Calculated properties

Compound	Space group	System	Functional	Remark	ΔH_f [eV per atom]	experiment
tetragonal Co5Cu3Ru	I-4m2	-	PET-OMat-S (machine-learned potential)	-	0.69	-
SrCaAl2	Amm2	-	r2SCAN meta-GGA	-	-0.22	-
cubic Be4CoGa	F-43m	-	r2SCAN meta-GGA	-	-0.19	-
trigonal Mg5Se3Te3Zn	P3m1	-	DFT (PBEsol)	-	-0.93	-
monoclinic Ca3FeO4	Cm	-	r2SCAN meta-GGA	-	-2.68	-
La4Ru3	C2/m	-	r2SCAN meta-GGA	-	-0.24	-
trigonal CHfN3Zr3	P3m1	-	optB88-vdW	-	-1.71	-
Cd3GeN	Pm-3m	-	DFT (PBEsol)	-	0.51	-
orthorhombic BiCaO6SbSr	P222	-	r2SCAN meta-GGA	-	-2.20	-
full-Heusler Co2SnTi	-	-	rVV10	-	-0.34	formation enthalpy = -154 kJ/mol (powder, 298 K, high-temperature direct synthesis calorimetry)
Ca(NixCo1−x)2Ge2 (x = 0.75)	I4/mmm	random solid solution	r2SCAN meta-GGA	-	-0.52	-
cubic AgCaSe2	Fd-3m	-	r2SCAN meta-GGA	-	-1.00	-
tetragonal Ba2CaO6Ru	I4/m	-	r2SCAN meta-GGA	not the ground state	-2.47	-
cubic CaGa2La	Fm-3m	-	r2SCAN meta-GGA	-	-0.56	-
Ru4CuPtAl6	C2/m	-	rev-vdW-DF2	-	-0.72	-
rhombohedral CuIn4Ni2	R-3m	-	HSE06 hybrid DFT	-	-0.08	-
PdAg2	P4/mmm	-	r2SCAN+rVV10	-	-0.05	-
monoclinic La4N2O3	C2/m	-	SevenNet-l3i5 (machine-learned potential)	-	-2.45	-
Bi2O2ClBr	P4mm	-	DFT-LDA	doubtful: it includes the strain energy of another functional's geometry	-1.50	-
YbLa2O4I	P4/mmm	-	DFT (PBEsol)	-	-2.92	-
orthorhombic CdSeZr3	Cmcm	-	DFT (PBEsol)	-	-0.53	-
tetragonal P5Rh6Sr2	I4/mmm	-	r2SCAN meta-GGA	-	-1.01	-
tetragonal Co2GaNb2	P4/mbm	-	DFT (PBEsol)	-	-0.27	-
monoclinic AgAl2LaPdPt	P2/c	2/2 superlattice	N12	-	-0.74	-
trigonal Al2Au4Ba3Zn2	P-3m1	-	r2SCAN meta-GGA	-	-0.55	-
Zr2AuGa2	C2/m	-	r2SCAN meta-GGA	-	-0.67	-
orthorhombic Ga2GeO4	Ama2	-	r2SCAN meta-GGA	-	-1.76	-
YVO4	I41/amd	-	r2SCAN meta-GGA	-	-3.29	-
Y5Rh4Ga	P4/mmm	-	r2SCAN meta-GGA	-	-0.83	-
rhombohedral Al2Fe15Y2	R-3m	-	r2SCAN meta-GGA	-	-0.04	-
triclinic Br3ClCsCu2Tl	P1	-	DFT (PBEsol)	-	-0.87	-
rhombohedral F6TaTl	R-3m	-	SevenNet-0 (machine-learned potential)	-	-2.97	-